DFT results

[r2SCAN+rVV10] C4H9Br3FMnN [No. 4]: hole mass along the a-axis = 2.8 m_e, hole effective mass along [010] = 10 m_e
[r2SCAN+rVV10] KGdMnTe3 [No. 63]: magnetic moment = 0.00 μ_B/atom
[r²SCAN] Al3N2As [I-4m2], +1.5% biaxial strain in the (001) plane, other dimensions held: frequency of the lowest Γ-point optical mode (negative values denote imaginary frequencies) = 150.8 1/cm
[r2SCAN+rVV10] a-Ti0.44Hf0.32Y0.24O1.88 (remark: a learned potential made the glass): harmonic phonon specific heat at 500 K = 0.492 J/(g K), harmonic phonon specific heat at 600 K = 0.509 J/(g K)
[r2SCAN+rVV10] AsPO4 [No. 62]: basal spacing of the crystal = 4.15 Å, shortest interlayer contact = 2.99 Å
[LDA] TiMo2VS8 [No. 156], tantalum substitutional on molybdenum (Ta_Mo) (site 1 of 2), 1 of 6 replaced: DOS near E_F (about ±0.4 eV) = 0.383 states/eV per atom, spin polarization around the Fermi energy = -6.73 %, net spin magnetisation per cell = 2.072 μ_B, maximum site-projected spin moment = 0.677 μ_B
[r²SCAN] Mg2CdZn3O6 [No. 156], (10-10) in-plane biaxial strain of +1.6% (remark: without LO-TO splitting): maximum zone-center phonon frequency (no LO-TO splitting) = 623 1/cm
[r²SCAN] BaGa4Sb2O12 [I4/m]: G = 36.7 GPa, elastic modulus (E) = 102 GPa, ν = 0.39, density ρ = 6.17 g/cm³, bulk modulus (K) = 149 GPa, universal anisotropy factor A_U = 42
[HSE] CrB-type niobium monoboride: atomic volume = 11.3 Å^3/atom [experiment: volume = 11.39 Å³/atom (diffraction)]
[r2SCAN+rVV10, against HSE06's band edges] MgCd3S4 [P-43m], Na on Mg's site: acceptor level above the VBM = 0.62 eV, distance of the deepest charge transition level from the closer band edge = 0.62 eV, defect-related photoluminescence (PL) peak energy = 1.62 eV, classical energy barrier to non-radiative capture at the defect = 1.44 eV
[r2SCAN+D3(BJ)] Be4TeSe3 [No. 38]: static ε_r = 7.6
[r²SCAN] Y8As3PSe4 [No. 166] (remark: metallic, and in good metals electrons carry most of the heat): bulk/shear modulus ratio = 1.53, longitudinal acoustic velocity = 5.27 km s⁻¹, shear wave velocity = 3.12 km s⁻¹, average sound speed v_avg = 3.45 km s⁻¹, θ_Debye = 355 K, lower limit of lattice thermal conductivity = 0.77 W/(m K)